{"compound": "C1 Ge2 Pb5", "space_group": "I-42m", "method": "HISS", "atomic volume [Å³ per atom]": 29}
{"compound": "La1 S1 Te3 Tl2 Y1", "space_group": "Pm", "method": "PET-MAD-S 1.6 (machine-learned potential)", "atomic volume [Å³ per atom]": 35}
{"compound": "Ag1 Bi3 O6", "space_group": "P2/m", "method": "r2SCAN", "atomic volume [Å³ per atom]": 15}
{"compound": "Al1 Ru7", "space_group": "Fm-3m", "method": "optB88-vdW", "atomic volume [Å³ per atom]": 14}
{"compound": "Cd1 Cs2 Te2", "space_group": "Ibam", "method": "PET-MAD-S 1.6 (machine-learned potential)", "atomic volume [Å³ per atom]": 46}
{"compound": "Nb1 O6 Sr1 V1", "space_group": "P3", "method": "r2SCAN", "atomic volume [Å³ per atom]": 14}
{"compound": "InAt", "space_group": "Cmcm", "method": "r²SCAN+rVV10", "atomic volume [Å³ per atom]": 38}
{"compound": "Bi1 In3 P2", "space_group": "I-4m2", "method": "r2SCAN", "atomic volume [Å³ per atom]": 30}
{"compound": "LiCdIn3Bi4", "space_group": "P-43m", "method": "r²SCAN+rVV10", "atomic volume [Å³ per atom]": 34}
{"compound": "ordered In0.5Ga0.5Te", "space_group": "P3m1", "system": "biaxially strained by +1.2% in the (0001) plane", "method": "r²SCAN+D3(BJ)", "atomic volume [Å³ per atom]": 34}
{"compound": "InGa3P4", "space_group": "P3m1", "method": "rev-vdW-DF2", "atomic volume [Å³ per atom]": 22}
{"compound": "Bi3 O6 Y1", "space_group": "Ia-3", "method": "HSE06", "atomic volume [Å³ per atom]": 16}
{"compound": "Rb3 Sb1 Se4", "space_group": "I-43m", "method": "PBEsol", "atomic volume [Å³ per atom]": 35}
{"compound": "ordered K0.5Na2.5H2F", "space_group": "Cmmm", "method": "r2SCAN", "atomic volume [Å³ per atom]": 15}
{"compound": "UO3", "space_group": "Pm-3m", "method": "HSE06", "atomic volume [Å³ per atom]": 17, "lab value": "volume = 17.82 Å³/atom (diffraction)"}
{"compound": "ordered Hf0.5Zr0.25Ti0.25S2", "space_group": "Pm", "method": "PET-OMAD-S+D3(BJ) (machine-learned potential)", "atomic volume [Å³ per atom]": 20}
{"compound": "Ba2RhPdSn4", "space_group": "Amm2", "system": "at 1.5 GPa", "method": "PBEsol", "atomic volume [Å³ per atom]": 26}
{"compound": "C3 O1 Sc3 Ta1", "space_group": "R3m", "method": "r2SCAN", "atomic volume [Å³ per atom]": 12}
{"compound": "rock-salt calcium telluride", "method": "r2SCAN", "atomic volume [Å³ per atom]": 32, "lab value": "volume = 31.93 Å³/atom (diffraction)"}
{"compound": "Br6 Cu2 K2 Mn1", "space_group": "C2/m", "method": "r²SCAN+U+rVV10", "atomic volume [Å³ per atom]": 28}
{"compound": "As1 Cs2 F6 Rb1", "space_group": "Fm-3m", "system": "biaxially strained by -1.2% in the (110) plane", "method": "r2SCAN", "atomic volume [Å³ per atom]": 21}
{"compound": "B2 Ca2 Co1 Fe1", "space_group": "P-4m2", "method": "r²SCAN+rVV10", "atomic volume [Å³ per atom]": 17}
{"compound": "tribarium tungstate (Ba3WO6)", "space_group": "Fm-3m", "method": "MACE-MPA-0 (machine-learned potential)", "atomic volume [Å³ per atom]": 18}
{"compound": "Mg5 Si1", "space_group": "P-62m", "method": "r2SCAN", "atomic volume [Å³ per atom]": 21}